Computed values

chalcopyrite MgSiAs2 (I-42d), -4.5% biaxial strain in the (100) plane, other dimensions held; r2SCAN0; theoretical smallest direct gap 2.353 eV; median energy of the optical transitions 6.040 eV; vs experiment: unstrained MgSiAs2 (I-42d): optical gap = 1.83 eV (at an unstated temperature)
GaTaO4 (Cmmm, orthorhombic); DD-RSH-CAM; theoretical smallest direct gap 4.780 eV
CoIr3Sb4Te4 (R3, rhombohedral), +2.4% biaxial strain in the (0001) plane; HSE06; theoretical smallest direct gap 1.376 eV; energy relative to the unstrained cell 18.92 meV/atom; mean in-plane stress, positive in tension 5.593 GPa
In2GaAl2N5 (R3m, rhombohedral), -1% uniaxial strain along [1-100]; PBEsol; theoretical smallest direct gap 0.757 eV
Cs2KYBr6 (Fm-3m, cubic), +3.6% biaxial strain in the (001) plane, other dimensions held; B3PW91; theoretical smallest direct gap 5.747 eV
C6H8B2Te4 (P-1, triclinic), at 0.5 GPa; LDA; theoretical smallest direct gap 1.393 eV
LuGaB2O6 (R-3), -1.5% biaxial strain in the (0001) plane; HSE06; theoretical smallest direct gap 7.124 eV
MgCd2HgS4 (I-42m, tetragonal), -0.8% uniaxial strain along [100]; HSE06; theoretical smallest direct gap 2.228 eV; median energy of the optical transitions 7.036 eV; energy relative to the unstrained cell 0.180 meV/atom; uniaxial stress, positive in tension -0.229 GPa
La3LuO6 (P3m1, trigonal), +3.6% uniaxial strain along [0001]; DSH+SOC; theoretical smallest direct gap 6.662 eV
NbO2I (Pnma, orthorhombic), 2D sheet, 1 layer; r2SCAN+D3(BJ); theoretical smallest direct gap 1.312 eV
C18H12N4 (P-1), at 0.5 GPa; DD-r2SCANH; theoretical smallest direct gap 2.886 eV
Cu4ZnCdSn2S8 (C2, monoclinic), +2% biaxial strain in the (001) plane, other dimensions held; r2SCAN; theoretical smallest direct gap 0.284 eV
LiTlSe2(110) surface (I-42d, tetragonal), 6.3 Å film; WC; theoretical smallest direct gap 1.257 eV
MgZn3Te4 (P-4m2); LDA; theoretical smallest direct gap 1.460 eV; vs experiment: MgZn3Te4 (alloy, F-43m): band gap = 2.4 eV (UV-vis-NIR transmittance)
RbBr2 (I4/mmm); evGW0@PBEsol; theoretical smallest direct gap 4.972 eV
Al2Se5 (I4/m), -1% biaxial strain in the (001) plane; HISS; theoretical smallest direct gap 2.848 eV
CsH (P63/mmc); HSE06; theoretical smallest direct gap 3.080 eV; vs experiment: CsH (Fm-3m): band gap = 4.4 eV (at zero pressure)
Ga4Al2P3As3 (Pm), +3.6% uniaxial strain along [100]; PBEsol+D3(BJ); theoretical smallest direct gap 1.083 eV
rutile GeO2 (P4_2/mnm, tetragonal), +2% uniaxial strain along [110], other dimensions held; r2SCAN-L; theoretical smallest direct gap 1.603 eV; vs experiment: unstrained GeO2 (rutile, P42/mnm): band gap = 4.6 eV (single crystal, spectroscopic ellipsometry)
MgCaZn3O5 (Imm2, orthorhombic); PBEsol; theoretical smallest direct gap 1.433 eV
Sr2TeCl2 (R-3m, rhombohedral); vdW-DF-cx; theoretical smallest direct gap 3.471 eV
Ru3As7P5 (P1), +3% uniaxial strain along [010], other dimensions held; PBE0; theoretical smallest direct gap 2.348 eV
LiBiTi2O6 (Pmm2, orthorhombic); RS-DDH; theoretical smallest direct gap 5.250 eV
TlSbF6 (R-3m, rhombohedral), started as R-3m; MS2; theoretical smallest direct gap 4.711 eV